Simulation summary

cubic CaLi (Pm-3m) / GGA-PBE / bulk elastic modulus 17 GPa
tetragonal FeCoNi2Si8 (P4mm) / PET-OMat-S (machine-learned potential) / bulk elastic modulus 145 GPa
rhombohedral ordered Hg0.5Zn0.5Se (R3m) / Stillinger-Weber (force field) / bulk elastic modulus 59 GPa
HfNiSn half-Heusler / r²SCAN / bulk elastic modulus 138 GPa
luzonite Cu3AsS4 / PET-MAD-S 1.6 (machine-learned potential) / bulk elastic modulus 80 GPa
tetragonal ThCoAl2Ge (I4mm) / r²SCAN / bulk elastic modulus 114 GPa
Pd2CuGa6 (P-3m1) / r²SCAN / bulk elastic modulus 105 GPa
monoclinic HfGeF8 (C2/c) / r²SCAN+rVV10 / bulk elastic modulus 44 GPa
cubic LuLi (Pm-3m), on the lattice of LuAu / r²SCAN / bulk elastic modulus 48 GPa
KNb(BO3)2 (R-3m) / r²SCAN / bulk elastic modulus 72 GPa
orthorhombic ordered Zr0.75Ti0.25O2 (C222) / PET-OMAD-S (machine-learned potential) / bulk elastic modulus 180 GPa
cubic WPtGe2 (Fm-3m) / r²SCAN / bulk elastic modulus 199 GPa
orthorhombic LaHf3N5 (Cmcm) / GGA-PBE / bulk elastic modulus 197 GPa
WNi2Ir4Ga (P4/mmm) / r²SCAN / bulk elastic modulus 294 GPa
rhombohedral ordered Ga0.75Al0.25As (R3m) / PET-OMAD-S (machine-learned potential) / bulk elastic modulus 65 GPa
ZnCdS2 (P-4m2) / LDA / bulk elastic modulus 76 GPa
B2 YAu / GGA-PBE / bulk elastic modulus 86 GPa
monoclinic Mg2Ni3O5 (C2/m) / r²SCAN / bulk elastic modulus 195 GPa
AlAs, -0.75% biaxial strain in the (110) plane / GGA-PBEsol / bulk elastic modulus 75 GPa; vs experiment: unstrained AlAs (F-43m): bulk modulus 78.1 GPa
cubic EuRh3C (Pm-3m) / r²SCAN / bulk elastic modulus 193 GPa
tetragonal RbFe2Br2F5 (I4/mmm) / r²SCAN+rVV10 / bulk elastic modulus 35 GPa
B1 YSb / GGA-PBEsol / bulk elastic modulus 65 GPa; vs experiment: bulk modulus 58 GPa (synchrotron powder X-ray diffraction under pressure)
monoclinic Tl2BiSbSe4 (C2/m) / PET-OMat-S (machine-learned potential) / bulk elastic modulus 35 GPa
Tl2HgSnS4 (I-42m) / r²SCAN+rVV10 / bulk elastic modulus 34 GPa
BeCdSSe (P3m1), -0.75% biaxial strain in the (0001) plane / GGA-PBEsol / bulk elastic modulus 65 GPa
Cs2NaSbS4 (C2) / r²SCAN+rVV10 / bulk elastic modulus 14 GPa
V3Re5B4 (P1) / r²SCAN / bulk elastic modulus 348 GPa
KTlNi2Cl6 (Fm-3m) / r²SCAN+rVV10 / bulk elastic modulus 49 GPa
CsCl-type LaTl / LDA / bulk elastic modulus 60 GPa
hexagonal Ti2Ni3Be (P6_3/mmc) / r²SCAN / bulk elastic modulus 180 GPa
LiGa3 (Pm-3m) / GGA-PBEsol / bulk elastic modulus 54 GPa
rhombohedral Ba3Al3SiGe2H3 (R3) / GGA-PBEsol / bulk elastic modulus 52 GPa